[PBEsol] PbSn2ZnSeS3 (Cm, no. 8) (remark: doubtful): mean clamped-ion dielectric constant = 13.72, n_avg (long-wavelength limit, mean over directions) = 3.704
[r2SCAN] BaSrCuO3 (Pmmn, no. 59), superlattice with 2/2 periodicity: crystal density = 5.928 g/cm^3, mean nearest-neighbor separation = 2.158 Å, cell length a = 4.010 Å, lattice constant b = 12.80 Å, c-axis length = 7.348 Å, mean Ba–neighbor distance (7 nearest neighbors) = 2.744 Å
[r2SCAN] Ca4TlPbN2 (Amm2, no. 38): Drude plasma frequency = 3.52 eV, Fermi velocity vF (rms) = 7.07 ×10⁵ m/s, ρλ = 31.6 ×10⁻¹⁶ Ω m², lowest free-carrier plasma energy = 0.34 eV, ħω_p (max) = 5.56 eV, ρλ along the most favorable axis = 14.2 ×10⁻¹⁶ Ω m²
[WC] magnesium chloride, freestanding sheet, biaxial strain ε∥ = -0.5%: EA = 1.91 eV
[r2SCAN with HSE06 band edges] AgScSe2 (P-3m1, no. 164), nickel at the scandium position (Ni_{Sc}): zero-phonon energy for hole capture at a centre of charge -3 = 1.34 eV, lattice reorganization energy λ (h⁺ capture, initial q = -3) = 0.28 eV, mean energy of the phonons coupled to hole capture by a centre of charge -3 = 24 meV, HR factor S, lower limit (h⁺ capture, charge state -3) = 11.8, classical hole capture barrier (q = -3) = 0.98 eV, luminescence peak if a centre of charge -3 captures a hole radiatively = 1.06 eV
[SCAN+rVV10] CdPbPAs (I2_12_12_1, no. 24): atomic volume = 27.9 A^3/atom
[r2SCAN] Sr4ZnGa3 (Imm2): electron occupation of the 3d subshell per zinc atom = 10, EF-referenced center of mass of the occupied Zn 3d partial DOS = -7.25 eV, electron occupation of the 4s subshell per gallium atom = 1.5, EF-referenced center of mass of the occupied Ga 4s partial DOS = -5.82 eV, electron occupation of the 4p subshell per gallium atom = 3.0, EF-referenced center of mass of the occupied Ga 4p partial DOS = -1.38 eV
[r2SCAN] HfMnPt2 (P4/mmm): CIE 1976 lightness = 77, color coordinate a* = 2, CIELAB yellow-blue coordinate b* = 1, colour coordinate C* (CIELAB) = 3
[LDA] HfPt2Se6 (C2/m, no. 12): calculated direct gap Eg,dir = 0.685 eV
[HSE06+SOC] Be2SnGeAs4 (I-4, no. 82), holes: thermoelectric power at 900 K and a carrier density of 1e+18 cm⁻³ = 598 μV K⁻¹, thermoelectric power at 900 K and a carrier density of 1e+19 cm⁻³ = 404 μV K⁻¹, thermoelectric power at 900 K and a carrier density of 1e+20 cm⁻³ = 224 μV K⁻¹, thermoelectric power at 900 K and a carrier density of 1e+21 cm⁻³ = 93 μV K⁻¹
[r2SCAN] CuGaSeS (Cc, no. 9) (remark: signs depend on the cell's orientation): e31 coefficient = -0.01 C/m2, e32 coefficient = 0.01 C/m2, e33 coefficient = 0.00 C/m2, e35 coefficient = 0.01 C/m2
[r2SCAN] arsenopyrite-type cobalt diantimonide: Drude plasma frequency = 0.97 eV, Fermi velocity vF (rms) = 2.62 ×10⁵ m/s, ρλ = 153 ×10⁻¹⁶ Ω m², lowest free-carrier plasma energy = 0.82 eV, ħω_p (max) = 1.18 eV, ρλ along the most favorable axis = 113 ×10⁻¹⁶ Ω m²
[r2SCAN] Ag2CuInS4 (I-4, no. 82): max. phonon frequency = 312 cm⁻¹, mean phonon frequency = 174 cm⁻¹, Debye temp. (from avg. phonon frequency) = 334 K, width of the largest phonon bandgap = 66 cm⁻¹, phonon zero-point energy EZP = 32.3 meV per atom, cv at 298 K = 0.354 kJ/(kg K)
[r2SCAN] Hf3TiC4 (P4/mmm, no. 123): average DOS within approximately ±0.2 eV of the Fermi level = 0.129 states/eV per atom
[r2SCAN] Ta2PdPt (Cmmm, no. 65): density of states at the Fermi level with spin-orbit coupling = 0.63 per eV per atom
[r2SCAN+rVV10] I-42d ZnGeAs2(110) on I-42d ZnSiAs2(110) (remark: not checked against measurements): VBM of the film relative to the substrate = 0.23 eV, CBM of the film relative to the substrate = -0.51 eV
[r2SCAN+rVV10 with HSE06 band edges] Ca2Sn(100) deposited on rhombohedral Al2O3(01-12): VBM of the film relative to the substrate = 5.14 eV, CBM of the film relative to the substrate = -2.68 eV
[r2SCAN] CoPd8 (I4/mmm, no. 139): enthalpy of formation = -0.02 eV per atom
[r2SCAN] Ca3SiO (Imma, no. 74): atomic volume = 20.9 A^3/atom; vs measured: Ca3SiO (Pnma): volume = 20.98 Å³/atom (diffraction)
[r2SCAN] OsGa3 (P4_2/mnm, no. 136), 300 K: intragranular κ_lat along the a axis (grain size 100 nm) = 4.0 W m-1 K-1, κL along b in a single 100 nm grain = 4.0 W m-1 K-1, κL along c in a single 100 nm grain = 3.3 W m-1 K-1
[r2SCAN] Ti4AlN2 (Cmcm): imaginary dielectric function ε2 (interband only) at 3 eV = 14, imaginary dielectric function ε2 (interband only) at 5 eV = 8.1
[r2SCAN+rVV10] melt-quenched amorphous Al-Sr-O (cation ratio Al:Sr = 60:40) (remark: a learned potential made the glass): volumetric mass density = 3.64 g/cm^3
[r2SCAN with HSE06 band edges] SrCu2GeSe4 (Ama2), Ge vacancy (remark: further charges may be stable): zero-phonon line (ZPL) for electron capture at q = +2 = 1.03 eV, Franck–Condon shift for electron capture at charge +2 = 0.24 eV, vertical emission energy for radiative electron capture by the +2 state = 0.79 eV, full width at half maximum of the emission band at room temperature for electron capture at charge +2 = 0.27 eV
[r2SCAN] MgAgZn4Al6 (C2/m, no. 12): enthalpy of formation = 0.04 eV per atom